Simulation summary

* CsYW2O8 [P2/c]: HSE theoretical lowest direct bandgap 5.36 eV, density 5.99 g/cm3, energy above the convex hull of competing phases 14 meV/atom
* Tl2SiF6 [Fm-3m]: HSE theoretical lowest direct bandgap 6.05 eV, theoretical band gap with SOC 5.82 eV
* RhSiS [P21/c]: r²SCAN theoretical lowest direct bandgap 0.94 eV
* wurtz-stannite AgCd2GaS4: GGA-PBE theoretical lowest direct bandgap 1.02 eV [expt.: band gap 2.28 eV (single crystal, 297 K, optical absorption edge)]
* M-Nb2O5: HSE theoretical lowest direct bandgap 3.26 eV [expt.: Nb2O5 (orthorhombic, Pbam): band gap 3.5 eV]
* ThNI [P4/nmm]: HSE theoretical lowest direct bandgap 3.68 eV, theoretical band gap with SOC 3.39 eV
* BiBr3 [C2/m]: HSE theoretical lowest direct bandgap 3.50 eV
* Sr3Yb2F10 [I4/mmm]: HSE theoretical lowest direct bandgap 2.16 eV
* Ca4CdSb4 [Cmce]: HSE theoretical lowest direct bandgap 0.31 eV
* LiCa4(BO3)3 [Cc]: HSE theoretical lowest direct bandgap 5.99 eV
* TaSbO4 [Pna21]: HSE theoretical lowest direct bandgap 4.21 eV, theoretical band gap with SOC 4.16 eV [expt.: band gap 3.7 eV (powder, diffuse reflectance)]
* Sb2OS2 [Pnma]: HSE theoretical lowest direct bandgap 2.15 eV
* K2MnF4 [I4/mmm]: HSE theoretical lowest direct bandgap 4.89 eV, density 2.97 g/cm3 [expt.: density 3 g/cm³ (K2NiF4 type, pycnometry)]
* RbLuHf2O6 [P-3m1]: HSE theoretical lowest direct bandgap 5.73 eV, density 8.90 g/cm3, energy above the convex hull of competing phases 118 meV/atom
* Rb2NaMnO4 [P21/m]: GGA-PBE theoretical lowest direct bandgap 1.37 eV
* Lu4O5S [P2/m]: GGA-PBE theoretical lowest direct bandgap 2.17 eV